{"formula": "C10H8O3 (P-1, 42 atoms per cell, 100 K, diffraction)", "source": "experimental", "cell volume [Å³]": 393.2}
{"formula": "BaSiF6 (R-3m, hexagonal axes, 24 atoms per cell, diffraction)", "source": "experimental", "cell volume [Å³]": 311.2}
{"formula": "ZrTe2 (P-3m1, Z = 1)", "source": "experimental", "cell volume [Å³]": 90.23}
{"formula": "La3Sn7 (Cmmm, 20 atoms per cell, polycrystal, powder X-ray diffraction)", "source": "experimental", "cell volume [Å³]": 563.2}
{"formula": "YB4 (P4/mbm, 20 atoms per cell)", "source": "experimental", "cell volume [Å³]": 203.1}
{"formula": "CaCu3Ti4O12 (cubic ordered perovskite, Im-3, 40 atoms per cell, 300 K, synchrotron powder XRD)", "source": "experimental", "cell volume [Å³]": 404.6}
{"formula": "CH4O2N4 (Fdd2, 176 atoms per cell, diffraction)", "source": "experimental", "cell volume [Å³]": 1571}
{"formula": "C7H6ClFN2S (P-1, Z = 2, 100 K, diffraction)", "source": "experimental", "cell volume [Å³]": 422.6}
{"formula": "H7C6BrO3 (P212121, Z = 4, 200 K, diffraction)", "source": "experimental", "cell volume [Å³]": 692.1}
{"formula": "CdSe (hexagonal, P63mc, Z = 2)", "source": "experimental", "cell volume [Å³]": 113.1}
{"formula": "H12C5N2O3 (P2/c, Z = 2, 100 K, diffraction)", "source": "experimental", "cell volume [Å³]": 375.3}
{"formula": "Ca3Al2Si3O12 (Ia-3d, Z = 8, 348 K, diffraction)", "source": "experimental", "cell volume [Å³]": 1665}
{"formula": "Ti2Ga (Ni2In type, P63/mmc, 6 atoms per cell, approximate composition, X-ray diffraction)", "source": "experimental", "cell volume [Å³]": 96.88}
{"formula": "V2O5 (Pmmn, Z = 2, powder X-ray diffraction)", "source": "experimental", "cell volume [Å³]": 178.9}
{"formula": "MnGa2Co (Fm-3m, Z = 4, polycrystal, 295 K, synchrotron powder X-ray diffraction)", "source": "experimental", "cell volume [Å³]": 198}
{"formula": "Rb2LiFeF6 (R-3m, hexagonal axes, Z = 6, diffraction)", "source": "experimental", "cell volume [Å³]": 862}
{"formula": "EuCr2As2 (ThCr2Si2-type tetragonal, I4/mmm, 10 atoms per cell, 300 K, powder XRD)", "source": "experimental", "cell volume [Å³]": 195.1}
{"formula": "UHg2 (AlB2 type, P6/mmm, 3 atoms per cell)", "source": "experimental", "cell volume [Å³]": 69}
{"formula": "Nd3SnN (Pm-3m, Z = 1, X-ray powder diffraction)", "source": "experimental", "cell volume [Å³]": 121.1}
{"formula": "Hf5Ga3 (P63/mcm, 16 atoms per cell, powder X-ray diffraction)", "source": "experimental", "cell volume [Å³]": 311.6}
{"formula": "Be (hcp, P63/mmc, 2 atoms per cell, 298 K)", "source": "experimental", "cell volume [Å³]": 16.12}
{"formula": "KF (Fm-3m, 8 atoms per cell, diffraction)", "source": "experimental", "cell volume [Å³]": 152.9}
{"formula": "CrB2 (θ, AlB2 type, P6/mmm, Z = 1)", "source": "experimental", "cell volume [Å³]": 23.41}
{"formula": "H10C4NClO (P-1, Z = 2, diffraction)", "source": "experimental", "cell volume [Å³]": 313.8}
{"formula": "K4(UO2)(PO4)2 (P42/nmc, 34 atoms per cell)", "source": "experimental", "cell volume [Å³]": 578.9}
{"formula": "B2H12C8N4O5 (P21212, 62 atoms per cell, 120 K, diffraction)", "source": "experimental", "cell volume [Å³]": 585.4}
{"formula": "Gd2Te4SO14 (P-1, Z = 2, 100 K, diffraction)", "source": "experimental", "cell volume [Å³]": 605.5}
{"formula": "NaCl (Fm-3m, Z = 4, 298 K, diffraction)", "source": "experimental", "cell volume [Å³]": 179.4}
{"formula": "Nd2O2S (hexagonal, P-3m1, 5 atoms per cell)", "source": "experimental", "cell volume [Å³]": 91.56}
{"formula": "Tb2TeO2 (I4/mmm, Z = 2, powder X-ray diffraction)", "source": "experimental", "cell volume [Å³]": 193}
{"formula": "FePSe3 (R-3, hexagonal axes, Z = 6, 154 K)", "source": "experimental", "cell volume [Å³]": 675.2}
{"formula": "LaCoPO (P4/nmm, 8 atoms per cell, powder)", "source": "experimental", "cell volume [Å³]": 131.9}